{"compound": "Bi₆VO₁₆P₂", "space_group": "C2, no. 5", "method": "r²SCAN+U", "C44 [GPa]": 38.0, "C55 [GPa]": 46.8, "C66 [GPa]": 21.2, "C15 [GPa]": -16.4, "C25 [GPa]": -6.3, "C35 [GPa]": -14.1}
{"compound": "ZnCo₃", "space_group": "P4/mmm, no. 123", "method": "r2SCAN", "C11 [GPa]": 330, "C12 [GPa]": 57.0, "C13 [GPa]": 150, "C33 [GPa]": 225, "C44 [GPa]": 132, "C66 [GPa]": 55.7}
{"compound": "Pt₉TiSc₂", "space_group": "P4/mmm, no. 123", "method": "r2SCAN", "C11 [GPa]": 336, "C12 [GPa]": 178, "C13 [GPa]": 179, "C33 [GPa]": 335, "C44 [GPa]": 125, "C66 [GPa]": 126}
{"compound": "Bi₂GeO₅", "space_group": "Cm, no. 8", "method": "r2SCAN", "C44 [GPa]": 8.7, "C55 [GPa]": 25.2, "C66 [GPa]": 42.3, "C15 [GPa]": -21.7, "C25 [GPa]": -2.2, "C35 [GPa]": -20.5}
{"compound": "MnMgLa₂O₆", "space_group": "C2/m, no. 12", "method": "r²SCAN+U", "C11 [GPa]": 309, "C12 [GPa]": 90.7, "C13 [GPa]": 104, "C22 [GPa]": 314, "C23 [GPa]": 96.0, "C33 [GPa]": 295}
{"compound": "BaLa2Te4", "space_group": "Cmcm", "method": "r²SCAN+rVV10", "C11 [GPa]": 71.0, "C12 [GPa]": 29.9, "C13 [GPa]": 24.9, "C22 [GPa]": 53.2, "C23 [GPa]": 32.6, "C33 [GPa]": 54.7}
{"compound": "Nb3W2Mo2", "space_group": "P-1", "method": "r2SCAN", "C24 [GPa]": -5.4, "C25 [GPa]": -21.9, "C26 [GPa]": 7.0, "C34 [GPa]": -2.1, "C35 [GPa]": 21.1, "C36 [GPa]": -11.7}
{"compound": "Ag₂PdBa₂", "space_group": "C2/m, no. 12", "method": "r2SCAN", "C11 [GPa]": 49.7, "C12 [GPa]": 25.8, "C13 [GPa]": 23.6, "C22 [GPa]": 50.6, "C23 [GPa]": 27.3, "C33 [GPa]": 49.1}
{"compound": "AuAsTe₄", "space_group": "C2/m, no. 12", "method": "r²SCAN+rVV10", "C11 [GPa]": 95.1, "C12 [GPa]": 67.7, "C13 [GPa]": 37.0, "C33 [GPa]": 144}
{"compound": "C₁₁H₁₈O₄", "space_group": "P2₁, no. 4", "method": "r²SCAN+rVV10", "C44 [GPa]": 10.2, "C55 [GPa]": 6.6, "C66 [GPa]": 6.8, "C15 [GPa]": 2.4, "C25 [GPa]": 3.4, "C35 [GPa]": 4.2}
{"compound": "Ga₂FeSe₂S₂", "space_group": "C2, no. 5", "method": "r2SCAN", "C11 [GPa]": 95.1, "C12 [GPa]": 37.4, "C13 [GPa]": 12.3, "C22 [GPa]": 64.8, "C23 [GPa]": 34.4, "C33 [GPa]": 77.7}
{"compound": "Ag2BiGeS4", "space_group": "Pmn21", "method": "r²SCAN+rVV10", "remark": "elastically unstable", "C44 [GPa]": -5.6, "C55 [GPa]": 5.0, "C66 [GPa]": 14.0}
{"compound": "Sc₄As₂TeSe", "space_group": "P2/m, no. 10", "method": "r2SCAN", "C44 [GPa]": 64.8, "C55 [GPa]": 65.0, "C66 [GPa]": 55.1, "C15 [GPa]": -17.6, "C25 [GPa]": 17.1, "C35 [GPa]": 1.0}
{"compound": "PtNiMg₄La₂", "space_group": "Amm2, no. 38", "method": "r2SCAN", "C11 [GPa]": 79.3, "C12 [GPa]": 57.0, "C13 [GPa]": 31.5, "C22 [GPa]": 75.0, "C23 [GPa]": 47.1, "C33 [GPa]": 105}
{"compound": "BeSrPF", "space_group": "P4/nmm, no. 129", "method": "r2SCAN", "C11 [GPa]": 149, "C12 [GPa]": 35.5, "C13 [GPa]": 46.0, "C33 [GPa]": 113, "C44 [GPa]": 50.3, "C66 [GPa]": 40.2}
{"compound": "C8H5FeNO2S", "space_group": "P21/m", "method": "r²SCAN+rVV10", "C46 [GPa]": -0.8}
{"compound": "ScSe₂", "space_group": "P-1, no. 2", "method": "r²SCAN+rVV10", "C45 [GPa]": 5.7, "C46 [GPa]": -7.7, "C56 [GPa]": 5.1}
{"compound": "Bi₂Ag₃K₂Cs", "space_group": "R-3m, no. 166", "method": "r²SCAN+rVV10", "C11 [GPa]": 36.2, "C12 [GPa]": 14.8, "C13 [GPa]": 14.5, "C33 [GPa]": 33.8, "C44 [GPa]": 15.9, "C14 [GPa]": -3.5}
{"compound": "filled beta-Mn-type Pd₂Mo₃N", "method": "r2SCAN", "C11 [GPa]": 448, "C12 [GPa]": 207, "C44 [GPa]": 139}
{"compound": "GaHf₂Ge", "space_group": "P2₁/m, no. 11", "method": "r2SCAN", "C11 [GPa]": 285, "C12 [GPa]": 66.5, "C13 [GPa]": 87.3, "C22 [GPa]": 244, "C23 [GPa]": 101, "C33 [GPa]": 210}
{"compound": "Ru₆Ca₄O₁₉", "space_group": "I23, no. 197", "method": "r2SCAN", "C11 [GPa]": 210, "C12 [GPa]": 53.9, "C44 [GPa]": 21.7}
{"compound": "YNi2", "space_group": "Fd-3m", "method": "r2SCAN", "C11 [GPa]": 180, "C12 [GPa]": 103, "C44 [GPa]": 60.8}
{"compound": "CuBa₂Ge₂O₇", "space_group": "P-42₁m, no. 113", "lab value": "C66 33.56 GPa (single crystal, 1.4 K, ultrasonic pulse-echo)", "method": "r2SCAN", "C11 [GPa]": 142, "C12 [GPa]": 71.1, "C13 [GPa]": 55.6, "C33 [GPa]": 108, "C44 [GPa]": 30.4, "C66 [GPa]": 45.9}
{"compound": "GeAsSe", "space_group": "Pnna, no. 52", "method": "r²SCAN+rVV10", "C44 [GPa]": 8.7, "C55 [GPa]": 11.8, "C66 [GPa]": 46.7}